First-principles data

At the r2SCAN+U level, tetragonal ZnMnWO₆ (P4₂nm, #102) (calculated at 300 K) shows a median free path (heat carriers) of 47 nm, a median speed (heat carriers) of 3.4 km/s and a median lifetime (heat carriers) of 13 ps.
At the PET-OMAD-S (machine-learned potential) level, tetragonal CaCuO₂ (P4/mmm, #123) (+3% (100) biaxial strain) (remark: without LO-TO splitting) shows a highest zone-center phonon frequency of 640 cm⁻¹. As measured, CaCuO2 (infinite-layer, P4/mmm) has a highest zone-centre phonon of 573 cm⁻¹ (film, 300 K, infrared reflectivity).
According to r2SCAN+rVV10, monoclinic K₅AgCl₆ (C2/m, #12) has a nearest neighbours (Ag–Cl) of 2.84 Å and a nearest neighbours (K–Cl) of 3.04 Å.
At the r2SCAN+rVV10 level, tetragonal RbLiU₂Se₅ (I4/mcm, #140) shows a field gradient Vzz (Rb) of -1.34 ×10²¹ V/m², a field gradient's asymmetry (Rb) of 0.00, a quadrupole coupling size (Rb) of 4.34 MHz, a highest NQR line (Rb) of 2.17 MHz, a field gradient Vzz (Li) of -0.056 ×10²¹ V/m² and a field gradient's asymmetry (Li) of 0.00.
At the HSE06 with spin–orbit coupling level, the AlₓGa₁₋ₓN (x = 0.0625)–In₀.₁₈₇₅Al₀.₅Ga₀.₃₁₂₅N heterointerface (substrate: GaN(101̄0)) shows an electron barrier from the first layer into the second of -0.0512 eV, a computed first layer's gap of 3.32 eV and a computed second layer's gap of 3.41 eV.
According to GGA-PBEsol, ZrIrCuAl (P42/mmc) has a volume of 15.4 Å³ per atom.
According to r2SCAN meta-GGA, TiTaMn2 (Fm-3m) has a permittivity at 633 nm (ε1) of 18 and a permittivity at 633 nm (ε2) of 25.
At the DD-RSH-CAM level, As vacancy in Ga4AsP3 (P-43m) (remark: further charges may be stable) shows a transition level above valence band (+3/+1) of 0.11 eV, a transition level below conduction band (+3/+1) of 1.85 eV, a transition level above valence band (+1/-1) of 0.95 eV and a transition level below conduction band (+1/-1) of 1.01 eV.
At the r2SCAN+U level, cubic La₂CoScO₆ (Fm3̄m, #225) shows an energy above hull of 44 meV/atom and a density of 6.68 g/cm³.
According to r2SCAN+rVV10, monoclinic TiV₂S₇ (P2₁/m, #11) has a formation energy of -1.08 eV per atom.
According to r2SCAN+rVV10, monoclinic YIn₂GeTe₄ (P2/m, #10) has a shear modulus of 23.6 GPa, a Young's modulus of 60.0 GPa, a Poisson ratio of 0.27, a density of 6.16 g/cm³, a hydrostatic bulk modulus of 43.2 GPa and a universal anisotropy index of 1.5.
At the r2SCAN meta-GGA level, hexagonal MgPdP (P6̄2m, #189) shows a states at the Fermi level of 0.54 per eV per atom.
At the r2SCAN meta-GGA level, hexagonal Sc₄SbS₃ (P6₃/mmc, #194) shows an elastic constant (C11) of 151 GPa, an elastic constant (C12) of 54.6 GPa, an elastic constant (C13) of 71.1 GPa, an elastic constant (C33) of 159 GPa and an elastic constant (C44) of 80.6 GPa.
At the GGA-PBEsol level, trigonal Mg₂Zn₄SeS₄Te (P3, #143) shows a transverse speed of sound in a polycrystal of 2.426 km/s and an elastic Debye temperature of 288.4 K.
At the r2SCAN meta-GGA level, Pb2(SeO4)F2 (C2/c) shows a mean on site force constant (Pb) of 85 N/m, a mean on site force constant (Se) of 905 N/m, a mean on site force constant (O) of 240 N/m and a mean on site force constant (F) of 51 N/m.
At the HSEsol level, tetradymite-type Bi₂Se₂Te (+1.2% [0001] uniaxial strain) shows an onset of strong absorption (10 per μm) of 1.755 eV, a reflectance at 589 nm of 55.23 %, a refractive index at 589 nm of 6.133, an extinction coefficient at 589 nm of 1.977, a refractive index at 193 nm of 0.887 and an extinction coefficient at 193 nm of 1.495.
At the r2SCAN meta-GGA level, hexagonal Zr₃AuC₂ (P6₃/mmc, #194) shows an elastic constant (C11) of 298 GPa, an elastic constant (C12) of 94.3 GPa, an elastic constant (C13) of 116 GPa and an elastic constant (C33) of 255 GPa.
According to r2SCAN meta-GGA, triclinic strontium diselenite (P1̄, #2) has an isochoric specific heat at 298 K of 0.478 J/(g K).
At the PBE0 level, the S-vacancy pair (S_O–V_Hf) in monoclinic hafnium dioxide (remark: S_O–v_Hf(0) can rearrange into a lower defect; S_O–v_Hf can rearrange into a lower defect) shows a transition level above valence band (0/-2) of 3.70 eV.
At the r2SCAN+rVV10 level, tetragonal PbIn₄Te₃ (I4/mcm, #140) shows a volume of 30.5 Å³ per atom.
According to HSE06 hybrid DFT, monoclinic RbMn₄O₈ (C2/m, #12) has a computed gap of one spin of 4.32 eV.
According to r2SCAN meta-GGA, Ti6Ni5Ga (P-1) has a plasma frequency of 2.26 eV, a rms Fermi velocity of 1.87 ×10⁵ m/s, a resistivity times mean free path of 20.4 ×10⁻¹⁶ Ω m², a lowest plasma frequency of 1.72 eV, a highest plasma frequency of 2.83 eV and a resistivity times mean free path along best axis of 14.6 ×10⁻¹⁶ Ω m².
At the r2SCAN with spin–orbit coupling level, monoclinic Li₂P₂S₆ (C2/m, #12) shows a valence spin splitting of 0.00 meV, a valence spin splitting coefficient α of 0.00 eV Å, a conduction spin splitting of 0.00 meV and a conduction spin splitting coefficient α of 0.00 eV Å.
According to r2SCAN meta-GGA, triclinic ZnAuF₅ (P1̄, #2) has a mean phonon frequency (Zn) of 189 cm-1, a mean phonon frequency (Au) of 146 cm-1 and a mean phonon frequency (F) of 305 cm-1.
At the r2SCAN with spin–orbit coupling level, tetragonal Pt₅AlP (P4/mmm, #123) (remark: The undoped crystal's own electrons and holes change the coefficient by 10 μV/K or more up to 10²⁰ per cm³ at 300 K, up to 10²¹ at 600 K and up to 10²¹ at 900 K, and the second set's often at heavier doping and lower temperature too. Those values, of which some even have their sign reversed, hang on the overlap, and on giving electrons and holes the same relaxation time. r2SCAN can close a real gap. HSE06 gives these bands no gap) shows a undoped carriers of each sign (300 K) of 1.3e+21 per cm³, a undoped carriers of each sign (600 K) of 1.4e+21 per cm³ and a undoped carriers of each sign (900 K) of 1.5e+21 per cm³.
According to r2SCAN meta-GGA, hexagonal ZrNbSiC (P6̄m2, #187) has a resistivity from phonons at 300 K (in the basal plane) of 44.75 μΩ cm, a resistivity from phonons at 300 K (along c) of 52.21 μΩ cm, an electron-phonon coupling constant λ of 0.700 and an electrons' mean free path at 300 K of 3.550 nm.
According to r2SCAN+U+rVV10, monoclinic Mn₅SnO₁₂ (C2/m, #12) has an isochoric specific heat at 298 K of 0.531 J/(g K).
At the HSE06 with spin–orbit coupling level, monoclinic AgZnGaTe₃ (Cm, #8) shows a undoped Seebeck coefficient (best conducting, 600 K) of -138 μV/K, a undoped Seebeck coefficient (best conducting, 900 K) of -121 μV/K, a undoped Seebeck coefficient (second, 600 K) of -470 μV/K, a undoped Seebeck coefficient (second, 900 K) of -305 μV/K, a undoped Seebeck coefficient (third, 600 K) of -722 μV/K and a undoped Seebeck coefficient (third, 900 K) of -511 μV/K.
According to HSE06 hybrid DFT, orthorhombic Zn₅BeSe₄Br₄ (P222, #16) has a net magnetic moment of 0.00 μB per atom.
At the r2SCAN meta-GGA level, rhombohedral BaMgCu₂ (R3̄m, #166) shows an interband ε2 (3 eV) of 6.4 and an interband ε2 (5 eV) of 2.8.
At the r2SCAN meta-GGA level, Sr2Mg17 (R-3m) shows a resistivity times mean free path along worst axis of 19.8 ×10⁻¹⁶ Ω m².
According to r2SCAN+U, CrSiF6 (P-1) has a mean phonon frequency (Cr) of 230 cm-1, a mean phonon frequency (Si) of 561 cm-1 and a mean phonon frequency (F) of 358 cm-1.